Task: estimate the GGA-PBEsol result for cubic PbHfO3 (Pm-3m) (at 6 GPa).
Answer: computed band gap 2.35 eV
Measurements on PbHfO3 (perovskite, Pbam) at ambient pressure find a band gap of 3.4 eV (optical measurement).

Q: What does GGA-PBEsol give for NTaW (P4/nmm)?
A: The bulk modulus B is 345 GPa.

Task: estimate the r²SCAN result for Ti<sub>3</sub>W (P4/mmm).
Answer: DOS near E<sub>F</sub> (about ±0.2 eV) 1.670 states/eV per atom, Fermi-surface average of v<sub>F</sub> 3.003 10⁵ m/s, direction-averaged ω<sub>p</sub> 5.543 eV, unscreened plasma energy in the basal plane 6.117 eV, ħω_p,c 4.163 eV and bulk resistivity × MFP, directional mean 5.850 10⁻¹⁶ Ω m²

Task: estimate the PBE+D4 result for periclase (magnesium oxide).
Answer: electron effective mass 0.35 m_0

Q: What does PET-MAD, harmonic, on a structure that the potential relaxed and DFT didn't give for Sc<sub>7</sub>Si<sub>6</sub>Zr<sub>3</sub> (P-62m)?
A: The lowest Γ-point optical phonon frequency from a machine-learned potential (negative if imaginary) is 114 cm⁻¹, the MLIP highest zone-center phonon frequency without the non-analytical correction is 339 cm⁻¹, the lowest phonon frequency at cell-doubling wavevectors from a machine-learning potential (negative if imaginary) is 79 cm⁻¹, the largest imaginary phonon frequency from a machine-learning potential (given as negative, 0 if none) is 0 cm⁻¹, the upper limit of the phonon spectrum predicted by an ML potential is 339 cm⁻¹ and the average vibrational frequency calculated with a machine-learned force field is 208 cm⁻¹.

Q: What does GGA-PBE give for sphalerite-type cadmium selenide?
A: The cell volume per atom is 29.6 A^3/atom.
In experiments on CdSe (P63mc), the volume is 28.05 Å³/atom (diffraction).

Task: estimate the GGA-PBEsol result for TiW<sub>2</sub> (P-3m1).
Answer: basal-plane ρ<sub>e</sub>-ph at room temperature 14.10 μΩ-cm, phonon-limited resistivity along the c axis at room temperature 15.32 μΩ-cm, electron-phonon coupling strength λ 0.464 and electronic mean free path at room temperature 5.476 nm

Task: estimate the r²SCAN result for Na<sub>2</sub>O<sub>4</sub>TiZn (C222<sub>1</sub>).
Answer: magnetic moment 0.00 μB per atom

Q: What does HSE give for K2Na2ZnP2 (R-3m)?
A: The computed band gap is 1.60 eV.

Task: estimate the HSE result for Ca<sub>2</sub>Li<sub>6</sub>MgO<sub>6</sub> (R-3).
Answer: computed direct gap E<sub>g</sub>^dir 6.46 eV

Task: estimate the r²SCAN+rVV10 result for the (100) surface of Hf2TiRe (Fm-3m).
Answer: surface energy γ 2.52 J/m^2

Q: What does PBEsol, of the electrons alone give for lead chlorofluoride (F-43m)?
A: The RI is 2.025 and the linear birefringence is 0.000.
Experiment gives PbClF (matlockite, P4/nmm) a refractive index of 2.1 (at 589 nm).

Task: estimate the r²SCAN+U result for Cl<sub>9</sub>Cs<sub>3</sub>V<sub>2</sub> (P6<sub>3</sub>/mmc).
Answer: ρ<sub>calc</sub> 3.24 g cm⁻³ and energy relative to competing phases -30 meV/atom

Q: What does r²SCAN+rVV10 give for CsMg<sub>4</sub>PSb<sub>2</sub> (P4/mmm)?
A: The formation energy per atom is -0.67 eV/atom.

Task: estimate the GGA-PBEsol result for alpha-hafnium (+2% (0001) biaxial strain, out-of-plane dimension fixed).
Answer: DOS near E<sub>F</sub> (about ±0.2 eV) 0.791 states/eV per atom, Fermi-surface average of v<sub>F</sub> 4.019 10⁵ m/s, direction-averaged ω<sub>p</sub> 4.237 eV, unscreened plasma energy in the basal plane 4.226 eV, ħω_p,c 4.260 eV and bulk resistivity × MFP, directional mean 13.45 10⁻¹⁶ Ω m²

Q: What does GGA-PBEsol give for ε-hafnium dihydride (I4/mmm) (+1.6% (001) biaxial strain, out-of-plane dimension fixed)?
A: The room-temperature resistivity is 11.9 μΩ-cm.

Q: What does PET-OMat-S (machine-learned potential) give for TaTi2C2N (P-3m1)?
A: The stiffness matrix element C44 is 180.8 GPa, the VRH Poisson's ratio is 0.241, the longitudinal wave velocity of the polycrystalline aggregate is 7.608 km s⁻¹, the polycrystalline transverse sound velocity is 4.442 km s⁻¹ and the θ<sub>D</sub>^el is 672.3 K.

Q: What does GGA-PBE give for ScSe<sub>2</sub>Tl<sub>2</sub> (R-3m)?
A: The formation energy per atom is -0.96 eV/atom.

Q: What does r²SCAN give for F<sub>2</sub>O<sub>3</sub>Si<sub>2</sub> (I2<sub>1</sub>3)?
A: The ρ<sub>calc</sub> is 1.51 g cm⁻³, the energy relative to competing phases is 21 meV/atom and the cohesive energy of the solid is 5.94 eV/atom.

Task: estimate the DFT-LDA result for β-potassium bismuth sulfide (fixed TlBiS<sub>2</sub> cell).
Answer: computed band gap 1.37 eV
Experimentally, unstrained KBiS2 (R-3m) has a band gap of 1.55 eV (powder, diffuse reflectance).

Q: What does PET-OMAD-S (machine-learned potential) give for ordered Ga<sub>0.5</sub>Al<sub>0.5</sub>P<sub>0.5</sub>Sb<sub>0.5</sub> (P3m1)?
A: The shear modulus (VRH average) is 31.84 GPa, the Young's modulus (Voigt–Reuss–Hill average) is 81.78 GPa, the stiffness matrix element C11 is 109.4 GPa, the stiffness matrix element C12 is 46.28 GPa, the stiffness matrix element C13 is 32.11 GPa and the stiffness matrix element C33 is 128.5 GPa.

Q: What does HSE give for strontium tetraborate (Pmn2<sub>1</sub>)?
A: The computed direct gap E<sub>g</sub>^dir is 9.56 eV, the ρ<sub>calc</sub> is 4.02 g cm⁻³ and the energy relative to competing phases is -6 meV/atom.
In the lab, SrB4O7 (Pmn21) shows a density of 4.01 g/cm³ (orthorhombic, single crystal).

Q: What does r²SCAN give for ReCN (P63mc)?
A: The ρ<sub>calc</sub> is 12.59 g cm⁻³, the energy relative to competing phases is 23 meV/atom and the cohesive energy of the solid is 6.67 eV/atom.

Task: estimate the r²SCAN result for CPPmRu<sub>2</sub> (Cmcm) (remark: 4f moments left out).
Answer: magnetic moment 0.00 μB per atom

Q: What does r²SCAN give for AsRaSbZn (P4/nmm)?
A: The magnetic moment is 0.00 μB per atom.

Task: estimate the r²SCAN result for manganese telluride (P6<sub>3</sub>/mmc) (+3% (11-20) biaxial strain, out-of-plane dimension fixed).
Answer: max. atomic spin moment m<sub>s</sub> 4.091 μB
Experimentally, MnTe (P63/mmc) has an ordered moment of 4.62 μB (for Mn, at 2 K, by neutron diffraction, on a single crystal).

Q: What does optB88-vdW give for L12 zirconium trialuminide (Pm-3m)?
A: The cell volume per atom is 17.3 A^3/atom.
As measured, ZrAl3 (I4/mmm) has a volume of 17.28 Å³/atom (diffraction).

Q: What does r²SCAN give for ScYN2 (P4/nmm)?
A: The formation energy per atom is -2.06 eV/atom.

Task: estimate the r²SCAN result for Be<sub>3</sub>CuLiMg (P6<sub>3</sub>mc).
Answer: computed band gap 0.00 eV

Task: estimate the GGA-PBEsol result for the (001) surface plane of rock-salt vanadium carbide (4.1 Å thin film).
Answer: mean nearest-neighbour distance 1.995 angstrom, slab thickness between the outermost nuclei 2.132 angstrom and minimum nearest-neighbour distance 1.995 angstrom

Task: estimate the r²SCAN result for Ga-doped (10^20 cm⁻³) SiGe with x_Ge = 28% and a growth temperature of 800 °C.
Answer: log10 p (cm^-3) 20.00, acceptor transition level relative to the VBM 0.0310 eV and supersaturation (μ − μ<sub>sat</sub>) -0.160 eV

Q: What does PBEsol on HSE06 bands + spin-orbit coupling give for zinc silicon nitride (R3m) (remark: doubtful)?
A: The mobility of holes in the c direction at room temperature is 11.58 cm² V⁻¹ s⁻¹ and the hole mobility perpendicular to the strained plane at room temperature is 11.58 cm² V⁻¹ s⁻¹.